mercury sulfide (Cmcm, No. 63) by HSE06 => calculated electronic band gap 2.61 eV [observed: HgS (phase not stated): band gap = 2.0 eV (pigment vermilion)]
cubic strontium chloride by PBE => calculated electronic band gap 5.14 eV [observed: band gap = 7.5 eV (Cl K and L2)]
Li2NbSbO6 (P-1) by DD-r2SCANH with spin-orbit coupling => calculated electronic band gap 6.32 eV
TlIn5S8 (Cm) by HSE06 => calculated electronic band gap 2.56 eV
chalcopyrite LiInSe2 (I-42d) by HSE06 => calculated electronic band gap 2.58 eV [observed: LiInSe2 (Pna21): band gap = 2.83 eV (298 K)]
LiTl2YF6 (Fm-3m, No. 225) by HSE06 => calculated electronic band gap 5.65 eV
Ga2S3 (P6122) by HSEsol => calculated electronic band gap 3.07 eV [observed: Ga2S3 (α): optical gap = 3.42 eV (77 K)]
YBi2O4I (P4/mmm, No. 123) by r2SCAN => calculated electronic band gap 1.75 eV
Ta2MoB2 (Cmmm, No. 65), non-spin-polarized by PBE => calculated electronic band gap 0.00 eV
Y2Ti3O9 (P2_1/m, No. 11) by HSE06 => calculated electronic band gap 4.06 eV
SrSn2As2 (R-3m, No. 166) by HSE06 => calculated electronic band gap 0.00 eV
carobbiite (potassium fluoride) by PBE0@PBE => calculated electronic band gap 9.21 eV [observed: band gap = 10.8 eV (rock salt, mostly low-temperature values)]